First-principles data

Task: estimate the GW (G0W0@r²SCAN) result for Ba₂O₆TeZn in Fm-3m.
Answer: calculated band gap Eg 3.11 eV
In experiments on Ba2O6TeZn (12-layer polytype, R-3m), the band gap is 3.52 eV (powder, UV-visible absorption).

Task: estimate the MACE-MPA-0 (machine-learned potential) result for CuGaPt₂ in P4/mmm.
Answer: formation energy per atom -0.49 eV per atom

Q: What does r²SCAN+rVV10 give for I₂SYb₂ in R-3m?
A: The principal EFG component Vzz at the S site is -1.56 ×10²¹ V/m², the η of the EFG at S is 0.00, the magnitude of e²qQ/h at the S site is 2.61 MHz, the highest NQR transition frequency for S is 1.31 MHz, the principal EFG component Vzz at the I site is 6.18 ×10²¹ V/m² and the η of the EFG at I is 0.00.

Q: What does r2SCAN meta-GGA give for BaO₆Pb₂Sr in Pmc2₁?
A: The LTC in the direction of easiest heat flow at 300 K from the phonon Boltzmann equation at the r2SCAN level is 2.27 W m-1 K-1.

Q: What does r²SCAN with HSE06 band edges give for Sb on Si's site in SiB3 in Imma (site 8i at 0.23 0.25 0.56, in the growth that favours it most) (remark: further charges may be stable)?
A: The energy of defect formation with the Fermi level at the gap centre is 0.41 eV.

Q: What does SevenNet-0 (machine-learned potential) give for Na₂O₃Pd in C2/m?
A: The formation energy per atom is -1.09 eV per atom.

Q: What does r2SCAN meta-GGA give for Na2BO2(OH) in Pnma?
A: The frequency of the strongest IR mode is 2536 cm⁻¹, the infrared intensity IIR of the strongest IR-active phonon is 2155 km/mol, the total infrared intensity is 5908 km/mol and the largest ωLO among the polar modes is 2696 cm⁻¹.

Task: estimate the r2SCAN meta-GGA result for Cu₉LaSn₄ in I4/mcm.
Answer: mean La Bader volume 23.4 Å3, mean Cu Bader volume 13.7 Å3 and mean Sn Bader volume 20.4 Å3

Task: estimate the GGA-PBEsol result for Zn substituting for Co in CoOsF6 in R-3 (1 in 4) (remark: doubtful: two programs disagree under PBEsol).
Answer: ΔE_sub -1.80 eV

Task: estimate the r²SCAN+rVV10 with HSE06 band edges result for a Cu(111) coating on KBr(001) (rock salt type).
Answer: electron barrier height 2.36 eV

Task: estimate the r2SCAN meta-GGA result for Au₈Ga₂Zn₃ in Cmmm.
Answer: σ_abs/V for a small spherical nanoparticle in water at λ = 400–700 nm 18 μm²/μm³ and σ_abs/V for a small spherical nanoparticle in water at λ = 700–1350 nm 1.2 μm²/μm³

Task: estimate the r²SCAN+rVV10 with HSE06 band edges result for Cr incorporated on the Mg sublattice in spinel Er₂MgSe₄.
Answer: unpaired electron number in the q = +2 state 2, unpaired electron number in the q = +1 state 3, unpaired electron number in the q = 0 state 4 and unpaired electron number in the q = -1 state 5

Q: What does r2SCAN meta-GGA give for Ca₂GaInS₅ in Cmc2₁?
A: The powder SHG coefficient is 5.27 pm/V, the largest nonlinear optical coefficient d with fundamental and second harmonic polarised in the same direction is 9.43 pm/V and the Miller's delta is 0.048 pm/V.

Q: What does r²SCAN+U give for perovskite CdO₃V in Pnma?
A: The largest sphere-integrated spin magnetisation is 0.79 μB, the splitting between spin-up and spin-down bands averaged over the top 1 eV of filled states is 0.015 eV, the average spin splitting within 1 eV above the conduction band minimum is 0.008 eV and the E(best non-AM order) − E(best AM order) is 6.7 meV per magnetic atom.

Task: estimate the r²SCAN+rVV10 result for AuCsPuTe₃ in P2₁/m.
Answer: mh at 2° to [100] 0.85 m₀, m*h,b 3.9 m₀ and effective mass of holes at 2° to the ab-plane normal 10 m₀

Q: What does r2SCAN meta-GGA give for CdGa4P4Se in R3m (-0.5% uniaxial strain along [0001])?
A: The average lateral strain is 0.107 %.

Q: What does r2SCAN meta-GGA give for Ca3AuN in Pm-3m (-1.2% uniaxial strain along [001]) (remark: without LO-TO splitting)?
A: The highest-frequency Γ mode without LO–TO splitting is 364 cm⁻¹.

Task: estimate the r²SCAN + SOC result for negative charge carriers (e⁻) in Ru₃Sn₂Ta₂ in R3m (remark: The undoped crystal's own electrons and holes change the coefficient by 10 μV/K or more up to 10¹⁸ per cm³ at 600 K and up to 10¹⁹ at 900 K, and the second set's often at heavier doping and lower temperature too. Those values hang on the gap, and on giving electrons and holes the same relaxation time. HSE06 gives these bands a gap of 0.84 eV).
Answer: peak τ-scaled power factor σS²/τ at 300 K 7.4 ×10¹⁰ W/(m K² s), peak τ-scaled power factor σS²/τ at 600 K 18 ×10¹⁰ W/(m K² s) and peak τ-scaled power factor σS²/τ at 900 K 29 ×10¹⁰ W/(m K² s)

Q: What does r²SCAN shifted to the HSE06 gap give for AlAuTi in F-43m?
A: The zero-frequency electronic refractive index is 4.59, the optical permittivity ε_opt is 21.1, the refractive index n (λ = 589 nm) is 5.08, the photon energy at which the direct absorption coefficient reaches 1 μm⁻¹ is 1.24 eV, the calculated absorption onset relative to the band gap is 0.18 eV and the photon energy at which the direct absorption coefficient reaches 10 μm⁻¹ is 1.47 eV.

Task: estimate the MACE-MPA-0+D3(BJ) (machine-learned potential) result for solid hydrogen peroxide (HO) (at 8 gigapascals).
Answer: lowest optical-branch frequency at the BZ center (negative for an imaginary mode) 118.5 cm⁻¹

Q: What does r2SCAN meta-GGA give for AlCa₂Ru₂ in Immm?
A: The average volume per atom is 20.9 Å³ per atom.

Task: estimate the r²SCAN+rVV10 result for LiLuSTe in P3m1.
Answer: energy above the convex hull 54 meV per atom, cohesive energy 4.68 eV per atom, mass density 5.63 g/cm³ and DFT+SOC formation energy -1.722 eV per atom

Q: What does r²SCAN+rVV10 with HSE06 band edges give for Si incorporated on the As sublattice in AsSr in P-62m (Wyck. 2e, frac. coords 0 0 0.3, defect's lowest-energy growth limit)?
A: The formation energy E_f of the defect with charge +1 for a Fermi level at the top of the valence band is 1.92 eV and the formation energy E_f of the defect with charge -1 for a Fermi level at the top of the valence band is 2.93 eV.

Q: What does r²SCAN+rVV10 with HSE06 band edges give for 1L-CaFI/1L-MoS₂?
A: The ΔEc (top layer relative to the bottom layer) is 2.38 eV.